Computed values

crystal  space group  system  method  remark  minimum over k of E_c(k) − E_v(k) in r2SCAN-based G0W0 [eV]  smallest vertical gap minus band gap by single-shot GW on r2SCAN orbitals [eV]  lab value
spinel Sc2ZnS4  -  start: r²SCAN  G0W0 from r²SCAN  -  2.08  0.00  band gap 2.07 eV (powder, diffuse reflectance)
SrO2  I4/mmm  start: r²SCAN  G0W0 from r²SCAN  -  5.92  0.00  -
CsLaCdS3  Cmcm  -  G0W0 from r²SCAN  -  4.09  0.00  -
orthorhombic InK3P2  Ibam  start: r²SCAN  G0W0 from r²SCAN  -  1.79  0.00  -
boehmite (aluminum oxyhydroxide)  Cmc2_1  -  G0W0 from r²SCAN  -  8.93  0.00  -
elpasolite CLYB  -  -  G0W0 from r²SCAN  -  6.92  0.00  band gap 5.7 eV
rhombohedral lithium fluoride  R3m  start: r²SCAN  G0W0 from r²SCAN  -  14.68  0.00  LiF (Fm-3m): band gap 14.2 eV (bulk)
hexagonal germanium monosulfide  P6_3mc  -  G0W0 from r²SCAN  -  3.48  0.36  GeS (Pnma): smallest direct gap 1.59 eV (single crystal, 295 K, photoreflectance)
BaP2O6  Pc  start: r²SCAN  G0W0 from r²SCAN  -  8.77  0.00  -
rhombohedral YBS3  R32  start: r²SCAN  G0W0 from r²SCAN  -  3.76  0.31  -
hexagonal cesium magnesium chloride  P6_3/mmc  -  G0W0 from r²SCAN  -  8.58  0.00  band gap 8.5 eV
LiCaH3  R-3c  -  G0W0 from r²SCAN  -  4.63  0.05  -
tetragonal In2LiPS2  P-4m2  start: r²SCAN  G0W0 from r²SCAN  -  2.30  0.00  -
tetragonal Cd3Li2SiAs4  I-42m  start: r²SCAN  G0W0 from r²SCAN  -  0.65  0.00  -
cubic RhOF  F-43m  -  G0W0 from r²SCAN  -  3.26  0.00  -
rhombohedral barium hexafluoroplatinate  R-3  start: r²SCAN  G0W0 from r²SCAN  -  6.76  0.03  -
hexagonal Zn3Na2RbAs3  P6_3/mcm  start: r²SCAN  G0W0 from r²SCAN  -  1.20  0.00  -
orthorhombic TbCsSiS4  P2_12_12_1  -  G0W0 from r²SCAN  4f levels left out  4.73  0.02  -
Ca2BeAs2  Ibam  -  G0W0 from r²SCAN  -  2.08  0.33  -
hexagonal YCsTe2  P6_3/mmc  start: r²SCAN  G0W0 from r²SCAN  -  3.39  0.75  -
tetragonal AcKF4  I4_1/amd  -  G0W0 from r²SCAN  -  10.44  0.00  -